Within PBEsol+DMFT, Co4NiCu3 in R-3m (at 7.5 gigapascals) is found to have a Sommerfeld coefficient γ of 121.76 mJ/(mol K²).
gamma-Ti3O5 in C2/c was studied in PBEsol+DMFT, where its Sommerfeld coefficient γ equals 17.560 mJ/(mol K²).
The (001) surface plane of Ba2MoO4 in I4/mmm (13.5 Å thick film) was studied in PBEsol+DMFT, where its Sommerfeld coefficient γ equals 17.080 mJ/(mol K²).
FeIr3 in Pm-3m (under uniaxial strain of +2.25% in the [110] direction, other dimensions fixed) was studied in PBEsol+DMFT, where its Sommerfeld coefficient γ equals 17.504 mJ/(mol K²).
epsilon-Fe3Ge (under biaxial strain of -3.6% in the (0001) plane) was studied in PBEsol+DMFT, where its Sommerfeld coefficient γ equals 75.28 mJ/(mol K²).
TiCo6Ge5 in Cmmm was studied in PBEsol+DMFT, where its Sommerfeld coefficient γ equals 63.52 mJ/(mol K²).
The (0001) surface plane of Ru3Co2Ni2 in R-3m (14.3 Å thick film) was studied in PBEsol+DMFT, where its Sommerfeld coefficient γ equals 44.898 mJ/(mol K²).
Within PBEsol+DMFT, RhAl6Ge2 in P-62m is found to have a Sommerfeld coefficient γ of 4.086 mJ/(mol K²).
Within PBEsol+DMFT, Zr2PtPdGa2 in P-6m2 is found to have a Sommerfeld coefficient γ of 8.214 mJ/(mol K²).
Ni2SnSb in P-6m2 (under biaxial strain of +1.2% in the (0001) plane) was studied in PBEsol+DMFT, where its Sommerfeld coefficient γ equals 6.048 mJ/(mol K²).
Within PBEsol+DMFT, TiAgGa in P63/mmc (under biaxial strain of +1.5% in the (0001) plane) is found to have a Sommerfeld coefficient γ of 9.933 mJ/(mol K²).
Within PBEsol+DMFT, Hf2Ti2GeSi in P4mm is found to have a Sommerfeld coefficient γ of 14.292 mJ/(mol K²).
Within PBEsol+DMFT, NbZr3C2N2 in Cmmm is found to have a Sommerfeld coefficient γ of 6.392 mJ/(mol K²).
Within PBEsol+DMFT, the (001) surface plane of NiAu2Zn2 in C2/m (15.9 Å thick film) is found to have a Sommerfeld coefficient γ of 6.515 mJ/(mol K²).
Within PBEsol+DMFT, CsRu2As2 in I4/mmm is found to have a Sommerfeld coefficient γ of 9.530 mJ/(mol K²).
Rh2GaSi2 in C2/m was studied in PBEsol+DMFT, where its Sommerfeld coefficient γ equals 2.445 mJ/(mol K²).
Within PBEsol+DMFT, AuCoS2 in P2/c is found to have a Sommerfeld coefficient γ of 0.576 mJ/(mol K²).
corundum-type V2O3 (uniaxially strained by +2.4% along [0001]) was studied in PBEsol+DMFT, where its Sommerfeld coefficient γ equals 74.60 mJ/(mol K²).
Fe2CoMn3 in P2/m (at 12 GPa) was studied in PBEsol+DMFT, where its Sommerfeld coefficient γ equals 34.074 mJ/(mol K²).
Within PBEsol+DMFT, CrB4 in Immm (under biaxial strain of -0.8% in the (001) plane) is found to have a Sommerfeld coefficient γ of 1.155 mJ/(mol K²).
Within PBEsol+DMFT, Sc5CoGa4 in P4/mmm (under biaxial strain of -3% in the (001) plane) is found to have a Sommerfeld coefficient γ of 16.91 mJ/(mol K²).
IrCo4Ni2 in R3m was studied in PBEsol+DMFT, where its Sommerfeld coefficient γ equals 115.92 mJ/(mol K²).
FeZr2Ga2 in P4/mbm was studied in PBEsol+DMFT, where its Sommerfeld coefficient γ equals 33.740 mJ/(mol K²).
In the lab, FeS (P4/nmm) shows a Sommerfeld coefficient of 3.8 mJ/(mol K²) (from 0.4 to 15 K, from the heat capacity, on crystals). Within PBEsol+DMFT, FeS in P4/nmm (+2% uniaxial strain along [100], other dimensions held) is found to have a Sommerfeld coefficient γ of 3.890 mJ/(mol K²).
A (100) film of Pt3Ni (about 8 Å thick) was studied in PBEsol+DMFT, where its Sommerfeld coefficient γ equals 22.000 mJ/(mol K²).
Within PBEsol+DMFT, Pt4CoRhCu8 in P2/m is found to have a Sommerfeld coefficient γ of 82.80 mJ/(mol K²).
Within PBEsol+DMFT, Ni3Cu2Zn3 in Immm is found to have a Sommerfeld coefficient γ of 9.232 mJ/(mol K²).
Within PBEsol+DMFT, CuCN2 in P63/mmc is found to have a Sommerfeld coefficient γ of 4.472 mJ/(mol K²).
Within PBEsol+DMFT, ordered Ba0.5Sr1.5CuO2Se in I4mm is found to have a Sommerfeld coefficient γ of 5.448 mJ/(mol K²).
Within PBEsol+DMFT, MgRuO4 in Pnc2 (+0.8% biaxial strain in the (001) plane) is found to have a Sommerfeld coefficient γ of 10.452 mJ/(mol K²).
Within PBEsol+DMFT, ZrTiSi in P4/nmm is found to have a Sommerfeld coefficient γ of 7.881 mJ/(mol K²).
Y2FeC in Immm (+0.5% biaxial strain in the (001) plane) was studied in PBEsol+DMFT, where its Sommerfeld coefficient γ equals 14.672 mJ/(mol K²).